Task: estimate the r²SCAN result for LuNi2B2C in #139 (remark: metallic, and in good metals electrons carry most of the heat).
Answer: electronic thermal conductivity from the Wiedemann–Franz law at 300 K 18 W/(m·K), B/G ratio 2.43, speed of sound (longitudinal) 6.03 km/s, transverse elastic wave velocity v_t 3.11 km/s, average speed of sound 3.48 km/s, T_Debye 475 K and minimum lattice thermal conductivity κ_min 1.4 W/(m·K)
Experiment gives it a Debye temperature of 409 K (single crystal, 77 K, from elastic constants, from ultrasonic single-crystal elastic constants).

Task: estimate the r²SCAN+rVV10 result for La4Bi3Te in #139 (remark: metallic, and in good metals electrons carry most of the heat).
Answer: r²SCAN Wiedemann-Franz electronic thermal conductivity κ_el at 300 K 24 W/(m·K), B/G ratio 1.78, speed of sound (longitudinal) 3.57 km/s, transverse elastic wave velocity v_t 2.02 km/s, average speed of sound 2.25 km/s, T_Debye 203 K and minimum lattice thermal conductivity κ_min 0.39 W/(m·K)